Calculated properties

Q: What does r²SCAN+rVV10 give for IrVO4 (P21)?
A: The density is 8.55 g/cm³, the energy above competing phases is 34 meV/atom and the cohesive energy is 5.79 eV/atom.

Task: estimate the r²SCAN result for Tl4BaV2O8 (I41/a).
Answer: theoretical least direct gap 3.13 eV

Task: estimate the r²SCAN+U+rVV10 result for Bi2VO5 (Cmc21).
Answer: theoretical band gap 0.98 eV

Q: What does r²SCAN give for RuPSe (P21/c)?
A: The density is 7.04 g/cm³, the energy above competing phases is -88 meV/atom and the cohesive energy is 4.77 eV/atom.
Experimentally, it has a density of 7.14 g/cm³ (arsenopyrite type, 298 K, X-ray density).

Task: estimate the DFT-LDA result for Al2B2N3As (R3m) (at 1 GPa).
Answer: theoretical band gap 0.00 eV

Q: What does GGA-PBEsol give for WMo3 (P4/mmm)?
A: The density of states within about 0.2 eV of the Fermi level is 0.545 states/eV per atom, the mean Fermi velocity is 4.829 10⁵ m/s, the Drude plasma energy (mean over directions) is 7.935 eV, the Drude plasma energy (in the basal plane) is 8.004 eV, the Drude plasma energy (along c) is 7.795 eV and the resistivity times mean free path, ρλ (mean over directions) is 6.712 10⁻¹⁶ Ω m².

Q: What does r²SCAN+rVV10 give for CdTe (P-3m1)?
A: The formation energy is -0.43 eV per atom.
When CdTe (F-43m) is measured, the formation enthalpy is -100.4 kJ/mol (experimental value from handbooks).

Q: What does r²SCAN give for Ce2FeReN6 (P21/c)?
A: The formation energy is -0.80 eV per atom.

Task: estimate the r²SCAN+rVV10 result for Na2Ti3S6 (R-3).
Answer: density 2.97 g/cm³, energy above competing phases 7 meV/atom, cohesive energy 4.83 eV/atom and states at Fermi level 0.45 per eV per atom

Q: What does DFT-LDA give for Hf3Si3N8 (Imm2) (remark: doubtful)?
A: The hole mass (harmonic mean over directions) is 2.480 m_e.

Q: What does r²SCAN give for TlHgTaF6 (F-43m)?
A: The static dielectric constant is 7.9.

Task: estimate the r²SCAN+rVV10, an upper bound result for MgCrO4·5H2O (P-1).
Answer: depth of the polar well 0.0 meV per atom and barrier to reversing the polarisation 0.0 meV per atom